Simulation summary

Task: estimate the HSE06 result for GdKO₂ (space group R3̄m).
Answer: calculated electronic band gap 5.0 eV

Task: estimate the r²SCAN+U result for PuTl₂Br₆ (space group P2₁/c).
Answer: calculated electronic band gap 1.1 eV

Task: estimate the HSE06 result for Cd₂Cu₂Ba₂S₅ (space group C2/m) (-2% uniaxial strain along [001]).
Answer: calculated electronic band gap 2.2 eV
In experiments on unstrained Cd2Cu2Ba2S5 (C2/m), the band gap is 2.21 eV (UV-vis diffuse reflectance).

Task: estimate the HSE06+D3(BJ) result for C₁₄H₁₄N₄Se₆ (space group P1̄).
Answer: calculated electronic band gap 0.0 eV

Task: estimate the HSE06 result for CdRb₂GeCl₆ (space group Fm3̄m).
Answer: calculated electronic band gap 2.6 eV

Task: estimate the r²SCAN result for CdNaF₃ (space group R3c).
Answer: calculated electronic band gap 4.2 eV

Q: What does LDA give for Cu₂BaSi (space group P6₃/mmc)?
A: The calculated electronic band gap is 0.0 eV.

Task: estimate the WC result for Ca2CdSn (space group Fm-3m).
Answer: calculated electronic band gap 0.0 eV

Task: estimate the HSE06 result for Li₂Cr₂O₇·2H₂O (space group Cc).
Answer: calculated electronic band gap 4.3 eV

Task: estimate the HSE06 result for HfZnBa₂Se₅ (space group Cmc2₁).
Answer: calculated electronic band gap 1.4 eV

Q: What does HSE06 give for PdSrIO₆ (space group C2)?
A: The calculated electronic band gap is 2.4 eV.

Task: estimate the r²SCAN result for Cd₂Mg (space group Fmmm).
Answer: calculated electronic band gap 0.0 eV

Q: What does GW (G0W0@r²SCAN) give for Ir₂S₃O₁₂ (space group R3̄) (start: r²SCAN)?
A: The calculated electronic band gap is 4.5 eV.

Q: What does HSE06 give for the (010) InCuY₄ surface (space group P2₁/m) (3.5 Å film) (remark: doubtful: the gap is so narrow that the bands may be crossed or inverted)?
A: The calculated electronic band gap is 0.1 eV.

Q: What does mBEEF give for Mg₂KCsSbAs (space group Imm2)?
A: The calculated electronic band gap is 1.6 eV.

Q: What does HSE06 give for Gd₂RbCsS₄ (space group P6̄m2)?
A: The calculated electronic band gap is 3.2 eV.

Q: What does HSE06 give for TiIn₂ZnO₆ (space group R3)?
A: The calculated electronic band gap is 4.0 eV.

Task: estimate the HSE06 result for ZnMgKCl₅ (space group C2/c).
Answer: calculated electronic band gap 6.0 eV

Q: What does GGA-PBEsol give for the (101) Ir₂FeTi₃ surface (space group P4/mmm) (8.4 Å film)?
A: The calculated electronic band gap is 0.0 eV.

Q: What does HSE06 give for pyrochlore In₂Ge₂O₇ (+0.75% biaxial strain in the (111) plane)?
A: The calculated electronic band gap is 3.1 eV.
When unstrained In2Ge2O7 (C2/m) is measured, the band gap is 4.43 eV.

Q: What does HSE06 give for TlFeCl3 (space group C2/m)?
A: The calculated electronic band gap is 3.7 eV.

Q: What does r²SCAN give for AgCuCa₂ (space group Amm2)?
A: The calculated electronic band gap is 0.0 eV.

Task: estimate the GGA-PBEsol result for Ba3SrAsSbBr2 (space group Pm).
Answer: calculated electronic band gap 0.8 eV

Task: estimate the optPBE-vdW result for C2H6Cd (space group P21/c) (at 2 GPa).
Answer: calculated electronic band gap 3.7 eV